compound & symmetry & case & functional & remark & result & lab value \\
\hline
cubic NaRb$_3$Br$_4$ & Pm-3m & - & DFT-LDA & - & hole mass (harmonic mean over directions) 1.058 m_e; shear modulus (Hill average) 8.66 GPa; Young's modulus (Hill average) 22.62 GPa; highest zone-centre vibration of the computed cell 123.5 cm⁻¹; Poisson's ratio (Hill average) 0.306; longitudinal speed of sound in a polycrystal 2.942 km/s & - \\
tetragonal TiGeO$_4$ & P-42$_1$m & neutral missing oxygen atom (v$_{\mathrm{O}}$) (next to 2 Ge and 1 Ti), 24-atom cell & r2SCAN meta-GGA & - & mean outward shift of the defect site's first shell of neighbours -0.023 Å; largest shift of a host atom 0.336 Å & - \\
triclinic GdBO$_3$ & P-1 & - & r2SCAN meta-GGA & - & density 5.90 g/cm³; energy above competing phases 32 meV/atom; cohesive energy 7.02 eV/atom & - \\
MoTcB2C & P63mc & - & r2SCAN meta-GGA & - & formation energy -0.26 eV/atom & - \\
zircon-type LuPO4 & I41/amd & - & DFT (PBEsol) & - & bulk modulus 157 GPa & bulk modulus 169.3 GPa (Hill average of elastic constants measured by Brillouin scattering) \\
TlTaBr5Cl3 & P-1 & - & r²SCAN+rVV10 & - & formation energy -1.05 eV/atom & - \\
tetragonal AcNiLaO$_4$ & I4mm & - & r²SCAN+U & - & density 8.24 g/cm³; energy above competing phases 11 meV/atom & - \\
rhombohedral Li$_5$NCl$_2$ & R-3m & - & r2SCAN meta-GGA & - & electronic permittivity 3.38; lowest optical vibration 103 cm⁻¹; highest vibration at Γ, with the longitudinal shift 706 cm⁻¹; polar coupling factor 1/ε∞ − 1/ε0 0.195 & - \\
rhombohedral BaNa$_4$P$_2$ & R-3m & - & r²SCAN+rVV10 & - & calculated Kane energy of the transition across the least direct gap 6.91 eV & - \\
W2Mo3Se2S8 & P3m1 & - & r²SCAN+D4 & - & density-of-states mass of the electrons 1.55 mₑ; electrons' least distance to the next band, among the states near their edge 0.02 eV; electron mass in the lightest direction 0.45 mₑ; electrons' distance to the next band at their edge 0.02 eV; density-of-states mass of the holes 1.36 mₑ; holes' least distance to the next band, among the states near their edge 0.03 eV & - \\
orthorhombic Mo$_2$Al$_3$ & Fmmm & - & EAM (force field) & doubtful: it relaxed to a cell whose proportions differ from the given one's by over 8% & lowest optical phonon at the zone centre (negative if imaginary) -38.48 cm⁻¹ & - \\
tetragonal AlRbCs$_2$Br$_6$ & I4/m & - & r²SCAN+rVV10 & - & net magnetic moment 0.00 μB/atom & - \\
tetragonal Cu$_3$Ni & P4/mmm & - & r2SCAN meta-GGA & - & formation energy 0.03 eV/atom & - \\
BaSiO2S & P212121 & - & r²SCAN+rVV10 & - & net magnetic moment 0.00 μB/atom & - \\
CsCl-type AgSc & - & - & DFT (PBEsol) & - & volume 19.3 Å³/atom & volume 19.86 Å³/atom (diffraction) \\
rhombohedral InBi$_3$S$_3$Se$_3$ & R3m & - & PBE+D3(BJ) & - & lattice constant a 4.035 Å; lattice constant c 55.35 Å; density 6.862 g/cm³; mean distance to the nearest neighbour 2.788 Å & - \\